First-principles data

* Cl (Cmce): PET-OMAD-S+D3(BJ) (machine-learned potential) (remark: doubtful: it relaxed to a cell whose proportions differ from the given one's by over 8%; without LO-TO splitting) highest optical phonon frequency at Γ 467 1/cm [observed: highest zone-centre phonon 539 cm⁻¹ (Raman spectroscopy)]
* BaSrCaB2O6 (#8): DFT (PBEsol) (remark: without LO-TO splitting) highest optical phonon frequency at Γ 1240 1/cm
* In2Al2As3Sb (R3m), +3% uniaxial strain along [1-100]: SG4 (remark: without LO-TO splitting) highest optical phonon frequency at Γ 343 1/cm
* Sc4CAs2 (I4/mmm): DFT (PBEsol) (remark: without LO-TO splitting) highest optical phonon frequency at Γ 636 1/cm
* Y6Ge3Se2S (#12): r2SCAN meta-GGA (remark: without LO-TO splitting) highest optical phonon frequency at Γ 221 1/cm
* Y2In2S (#166), (0001) biaxial strain, ε = +1%: r2SCAN meta-GGA (remark: without LO-TO splitting) highest optical phonon frequency at Γ 309 1/cm
* TiGeTe (#129): DFT (PBEsol) (remark: without LO-TO splitting) highest optical phonon frequency at Γ 279 1/cm
* Mo2CSi (#194), in the Ti2CSi lattice: DFT (PBEsol) (remark: without LO-TO splitting) highest optical phonon frequency at Γ 611 1/cm
* YAlSe3 (#40): r2SCAN+rVV10 (remark: without LO-TO splitting) highest optical phonon frequency at Γ 399 1/cm
* Y2ZnGa (#123): DFT (PBEsol) (remark: without LO-TO splitting) highest optical phonon frequency at Γ 157 1/cm
* SrGe5Te6 (C2/m): PET-OMat-S (machine-learned potential) (remark: without LO-TO splitting) highest optical phonon frequency at Γ 156 1/cm
* SnPtS2Se2 (#164), (0001) biaxial strain, ε = -2%: rVV10 (remark: without LO-TO splitting) highest optical phonon frequency at Γ 319 1/cm